DFT results

AsCa2MgP [Cmc2_1] by r2SCAN meta-GGA -> E_f -1.25 eV per atom
CrFe14Ge [Cmmm] by r2SCAN meta-GGA -> E_f 0.01 eV per atom
Cu3Au-type Au3Pd by r2SCAN+rVV10, corrected for spin-orbit coupling -> E_f -0.09 eV per atom [expt.: Au3Pd (alloy, Fm-3m): formation enthalpy -32 kJ/mol (298 K, direct reaction calorimetry)]
CsF6Fe [Cmmm] by r2SCAN+U -> E_f -2.27 eV per atom
HfVPt2 [Imma] by WC -> E_f -0.61 eV per atom
AlCuV [I4mm] by DFT-LDA (remark: doubtful: it includes the strain energy of another functional's geometry) -> E_f -0.14 eV per atom
GdPRh [I4_1md] by PET-OMat-S (machine-learned potential) -> E_f -1.25 eV per atom
B2RhSc3 [Cm] by r2SCAN meta-GGA -> E_f -0.76 eV per atom
AlBa2MgN3 [P-1] by r2SCAN meta-GGA -> E_f -1.00 eV per atom
Ag3P2Pt3Y2 [Fmm2] by r2SCAN meta-GGA -> E_f -0.67 eV per atom
LaCuAuGe2 [I-4m2] by vdW-DF3-opt1 -> E_f -0.60 eV per atom
calcium zirconium oxide (CaZrO3) [R-3c] by r2SCAN+rVV10 -> E_f -3.61 eV per atom [expt.: CaZrO3 (Pnma): formation enthalpy -1766.9 kJ/mol (298 K)]
thallium bismuth disulfide (TlBiS2) [P6_3/mmc] by r2SCAN meta-GGA -> E_f -0.49 eV per atom
CaF2-type cobalt disilicide by HSEsol -> E_f -0.38 eV per atom [expt.: formation enthalpy -0.341 eV/atom (powder, 298 K, Knudsen effusion mass spectrometry)]
AgPt3 [R-3m] by r2SCAN meta-GGA -> E_f -0.01 eV per atom
As4Ga2In5N3 [R3m] by HSE06 hybrid DFT (remark: doubtful: it includes the strain energy of another functional's geometry) -> E_f 0.07 eV per atom
CrF7O2Tc2 [C2] by r2SCAN+U -> E_f -2.46 eV per atom
A15 Nb3Pt by PET-OMAD-S (machine-learned potential) -> E_f -0.43 eV per atom
CaCuZn3 [Cmcm] by r2SCAN meta-GGA -> E_f -0.20 eV per atom
Sc3MnGa3Ge2 [P-62m] by r2SCAN meta-GGA -> E_f -0.63 eV per atom
AuInPd2 [P4_2/mmc] by DFT-LDA (remark: doubtful: it includes the strain energy of another functional's geometry) -> E_f -0.37 eV per atom
InTc [P4/nmm] by r2SCAN+rVV10 -> E_f 0.06 eV per atom
GaLaNi [P-6m2] by r2SCAN meta-GGA -> E_f -0.53 eV per atom
YMgPdIn [F-43m] by r2SCAN meta-GGA -> E_f -0.60 eV per atom